HSE06 hybrid DFT gives BaLu<sub>2</sub>ZnO<sub>5</sub> (space group Immm) a theoretical bandgap energy of 3.96 eV.
DFT (PBE) gives BeCO<sub>3</sub> (space group P-6) a theoretical bandgap energy of 4.56 eV.
r2SCAN+D4 gives NbHS2 (space group P63/mmc) a theoretical bandgap energy of 1.95 eV.
HSE06+D3 predicts that ZrSe<sub>3</sub> (space group P2<sub>1</sub>/m) has a theoretical bandgap energy of 0.68 eV. Measurements on it find a band gap of 1.1 eV (single crystal, 295 K, optical absorption).
HSE06 hybrid DFT gives RbBiOSe (space group P4/nmm) a theoretical bandgap energy of 1.34 eV.
r2SCAN meta-GGA gives Nb4Fe4Si7 (space group I4/mmm) a theoretical bandgap energy of 0.00 eV.
r2SCAN meta-GGA predicts that MgAlSi (space group Pnma) has a theoretical bandgap energy of 0.00 eV.
r2SCAN meta-GGA predicts that Rb3GaO3 (space group C2/m) has a theoretical bandgap energy of 3.15 eV.
HSE06 hybrid DFT predicts that KLaTe<sub>2</sub> (space group R-3m) has a theoretical bandgap energy of 2.20 eV.
HSE06@PBE predicts that Ba<sub>2</sub>GeO<sub>4</sub> (space group I4/mmm) has a theoretical bandgap energy of 4.04 eV.
WC+SOC predicts that alpha-Sn (space group Fd-3m) (under biaxial strain of +1.2% in the (111) plane) has a theoretical bandgap energy of 0.00 eV. In the lab, unstrained Sn (α (gray tin), Fd-3m) shows a band gap of 0.0 eV (zero-gap).
DFT (PBE) predicts that SiC (space group Pmma) (at p = 4 GPa) has a theoretical bandgap energy of 0.00 eV. Experiment gives SiC (phase not stated) at ambient pressure a band gap of 2.86 eV (298 K, one of two polymorphs).